Calculated properties

With r2SCAN+rVV10, we obtain for NpLi2KBr6 (R3, no. 146) a net magnetization of 0.16 T.

With r2SCAN+U+rVV10, we obtain for a tetragonal WNiSr2O6(100) slab an E_vac − E_VBM of 6.04 eV.

With r2SCAN, we obtain for a Ta3Li2N5(010) slab (C2/m, no. 12) a surface energy per unit area of 1.22 J m-2.

With PET-OMAD-S (machine-learned potential), we obtain for Zn3Cd3S2Te4 (Cm, no. 8) ((001) in-plane biaxial strain of +1%) a minimum optical phonon frequency ω_min at the Γ point (imaginary modes negative) of 22.83 cm⁻¹.

Calculations on EuF3 (P6_3/m, no. 176) with MACE-MPA-0 (machine-learned potential) yield a mean atomic volume of 14.8 Å³/atom. As measured, EuF3 (Pnma) has a volume of 12.74 Å³/atom (diffraction).

Calculations on Pt2PdSe6 (P-31m) with r2SCAN+rVV10 (remark: doubtful: it includes the strain energy of another functional's geometry) yield a formation enthalpy of -0.41 eV atom⁻¹.

Calculations on Ga2Se5 (I4/m, no. 87) with r2SCAN+D3(BJ)-ATM yield an orientationally averaged electronic relative permittivity εr,∞ of 9.542 and an isotropically averaged refractive index n(λ → ∞) of 3.089.

With r2SCAN+rVV10, we obtain for InSi2P (Pca2_1, no. 29) a mean atomic volume of 22.4 Å³/atom.

With r2SCAN+rVV10 with HSE06 band edges, we obtain for the ZnWO4 (010)/Pt (111) interface a Schottky barrier to the conduction band of 1.32 eV.

Calculations on a neutral Au-on-U antisite defect in Cu4AuU (F-43m, no. 216) (24-atom cell, μi = μi(pure element)) with LDA (remark: not the ground state) yield a ΔEf of 0.32 eV.

With r2SCAN, we obtain for CuIr3Ba2Sb4 (P-4m2, no. 115) an ε1 at 633 nm of -2.3 and an optical dielectric constant (imaginary part, 633 nm) of 10.

With r2SCAN, we obtain for MnCo5 (P4/mmm) (remark: metallic, and in good metals electrons carry most of the heat) a bulk modulus divided by modulus of rigidity of 1.77, a longitudinal acoustic velocity of 6.18 km/s, a transverse acoustic velocity of 3.51 km/s, an average sound velocity of 3.90 km/s, a Debye temperature (ΘD) of 517 K and a minimal lattice thermal conductivity (k_min) of 1.5 W/mK.

With r2SCAN, we obtain for InCoW2 (I4/mmm, no. 139) a mean atomic volume of 16.7 Å³/atom.

Calculations on BaLa4 (I4/mmm) with r2SCAN yield a density of states at the Fermi level of 1.07 per eV per atom.

With PBEsol, we obtain for PdPt2NiSi4 (Pm, no. 6) a formation enthalpy of -0.68 eV atom⁻¹.

Calculations on MoNbO4 (P-421m) with CHGNet 0.3.0 (machine-learned potential) (remark: doubtful: it relaxed to a cell whose proportions differ from the given one's by over 8%) yield a mean atomic volume of 12.5 Å³/atom.